r²SCAN+rVV10 shifted to the HSE06 gap predicts that Rb2Y2Te3Se (P3m1) has a static refractive index n(0) of 2.42, an electronic dielectric constant of 5.84, a refractive index at a wavelength of 589 nm of 2.67, a long-wavelength Δn of 0.121, a birefringence Δn at 589 nm of 0.217 and a direct absorption edge (α = 1 μm⁻¹) of 2.89 eV. r²SCAN+U predicts that Zn2Fe3RhO8 (No. 166) (remark: without LO-TO splitting) has a highest Γ-point phonon frequency of 655 cm^-1. r2SCAN meta-GGA gives Lu2CuB4O10 (No. 14) an elastic constant C11 of 358 GPa, an elastic constant C12 of 117 GPa, an elastic constant C13 of 118 GPa, an elastic constant C22 of 349 GPa, an elastic constant C23 of 132 GPa and an elastic constant C33 of 445 GPa. r2SCAN meta-GGA predicts that SrPd2P2 (P4/mmm) has a cell volume per atom of 17.9 Å^3/atom. Measurements on SrPd2P2 (I4/mmm) find a volume of 17.48 Å³/atom (diffraction).